DFT results

PBE gives B2 Ge1 O5 (space group C222_1, No. 20) an E_form of -2.09 eV atom⁻¹.

r2SCAN predicts that Ag1 Na2 S4 Sb1 (space group I-4, No. 82) has an E_form of -0.67 eV atom⁻¹.

PBEsol gives NbTaAl2 (space group I4/mmm) an E_form of -0.25 eV atom⁻¹.

r2SCAN gives Al1 Eu1 F6 Li1 (space group F-43m, No. 216) an E_form of -3.79 eV atom⁻¹.

r2SCAN gives ThCoSi2 (space group Cmcm) an E_form of -0.77 eV atom⁻¹.

HSEsol predicts that Cs1 Hg1 Sb1 (space group P-6m2, No. 187) has an E_form of -0.46 eV atom⁻¹.

MACE-MPA-0 (machine-learned potential) predicts that TiRhNiAl (space group P4mm) has an E_form of -0.74 eV atom⁻¹.

r2SCAN+D4 predicts that Al1 Ga3 O6 (space group Cm, No. 8) has an E_form of -2.44 eV atom⁻¹.

r2SCAN predicts that LuFe4P2 (space group P42/mnm) has an E_form of -0.63 eV atom⁻¹.

r2SCAN gives potassium acid sulfate (space group Pna2_1, No. 33) an E_form of -1.66 eV atom⁻¹. In experiments on KHSO4 (Pbca), the formation enthalpy is -1161 kJ/mol (298 K).

r2SCAN predicts that Ir1 Mn1 (space group I4_1/amd, No. 141) has an E_form of -0.44 eV atom⁻¹.

r2SCAN predicts that Ag2 Nb1 Ta1 (space group P4/mmm, No. 123) has an E_form of 0.35 eV atom⁻¹.

PBE gives CaPtAl6 (space group P4/mmm) an E_form of -0.47 eV atom⁻¹.

PBEsol gives Ge3 Hf3 Mo1 Tc2 (space group Amm2, No. 38) an E_form of -0.66 eV atom⁻¹.

revPBE gives Al2 Ni1 Rh1 (space group P4/mmm, No. 123) an E_form of -0.86 eV atom⁻¹.

PBE gives C1 Cr2 Mn1 (space group Pnma, No. 62) an E_form of -0.08 eV atom⁻¹.

r2SCAN gives RuP8 (space group C2/m) an E_form of -0.22 eV atom⁻¹.

r2SCAN gives Nb1 W3 (space group Pm-3m, No. 221) an E_form of 0.55 eV atom⁻¹.

HSE06+D3 predicts that KTaTe2 (space group P-6m2) has an E_form of -0.71 eV atom⁻¹.

r2SCAN+rVV10 gives Ag1 Na1 Se1 (space group Pnma, No. 62) an E_form of -0.73 eV atom⁻¹.

r2SCAN+rVV10 gives magnesium indium telluride (space group I-42m, No. 121) an E_form of -0.50 eV atom⁻¹.

HSE06 predicts that barium selenite (space group Fm-3m, No. 225) has an E_form of -1.79 eV atom⁻¹. Measurements on BaSeO3 (P21/m) find a formation enthalpy of -1041 kJ/mol.

r2SCAN predicts that Pb2TiO6 (space group P42/mnm) has an E_form of -1.71 eV atom⁻¹.

r2SCAN+rVV10 predicts that Tl2CaSnS3 (space group R3m) has an E_form of -1.00 eV atom⁻¹.

MS2 gives rock salt cadmium(II) selenide (remark: doubtful: it includes the strain energy of another functional's geometry) an E_form of -0.48 eV atom⁻¹. When CdSe (α, P63mc) is measured, the formation enthalpy is -141.9 kJ/mol (298.15 K, from vapour pressure at 813-1013 K, Knudsen effusion).

r2SCAN gives Cd1 Ge1 Li2 Se4 (space group Pmn2_1, No. 31) an E_form of -0.89 eV atom⁻¹.

r2SCAN gives Cu1 Ge1 Ta6 (space group Pm-3, No. 200) an E_form of -0.01 eV atom⁻¹.

rev-vdW-DF2 predicts that Lu2O2IBr (space group P4/nmm) has an E_form of -2.84 eV atom⁻¹.

r2SCAN+rVV10 gives Br4 Cl1 Cs1 (space group P2_1/m, No. 11) an E_form of -0.78 eV atom⁻¹.

HSEsol gives Hf1 Lu1 O4 Rb1 (space group R3m, No. 160) an E_form of -3.18 eV atom⁻¹.

r2SCAN gives Cu1 F4 Zn1 (space group P2_1/c, No. 14) an E_form of -2.21 eV atom⁻¹.

LDA predicts that C2 Si1 Ti1 (space group P3m1, No. 156) has an E_form of -0.11 eV atom⁻¹.